- Li2NiMn3O8 (P4_332): r2SCAN+U cell volume per atom 10 Å³/atom
- Hg8Mo3O13 (P2/c): r2SCAN+rVV10 cell volume per atom 17 Å³/atom
- ordered Cd0.25Hg0.75Te (R3m), at p = 1 GPa: Stillinger-Weber (force field) cell volume per atom 33 Å³/atom
- ordered Sr0.5Ba0.5ZrO3 (P4/mmm): r2SCAN meta-GGA cell volume per atom 15 Å³/atom
- half-Heusler GdAuPb: r2SCAN meta-GGA cell volume per atom 27 Å³/atom [measured: volume 25.91 Å³/atom (diffraction)]
- MgLu3Rh3Zn2 (Amm2): PET-MAD-S 1.6 (machine-learned potential) cell volume per atom 18 Å³/atom
- Li8Pb (I4/mmm): vdW-DF-C09 cell volume per atom 20 Å³/atom
- CrV3O6 (P1): r2SCAN+U cell volume per atom 10 Å³/atom